Simulation summary

With DFT (r2SCAN), we obtain for V2K2Rb2O7 in C2/m a m*h,a of 4.8 m_e, an effective mass of holes in the b direction of 7.8 m_e and a hole effective mass mh* normal to the (001) plane of 21 m_e.

Calculations on TlCsIBr in R3m with r²SCAN+rVV10 yield an ab-plane hole mass of 4.8 m_e and a hole effective mass along the c axis of 1.1 m_e.

With r²SCAN+rVV10, we obtain for orthorhombic cesium lead bromide in Pnma an effective mass of holes in the b direction of 0.25 m_e, a hole effective mass along the c axis of 0.31 m_e and a m*h,a of 0.32 m_e. Experimentally, it has a hole mass of 0.26 m_e (angle-resolved photoelectron spectroscopy).

Calculations on AgCs2Cl5 in I4mm with r²SCAN+rVV10 yield an ab-plane hole mass of 3.3 m_e and a hole effective mass along the c axis of 1.4 m_e.